Calculated properties

Calculations on fcc Ca (1 GPa) with PBEsol yield a V/N of 38.5 Å³/atom. Experiment gives Ca (Fm-3m) at ambient pressure a volume of 43.93 Å³/atom (298 K, diffraction).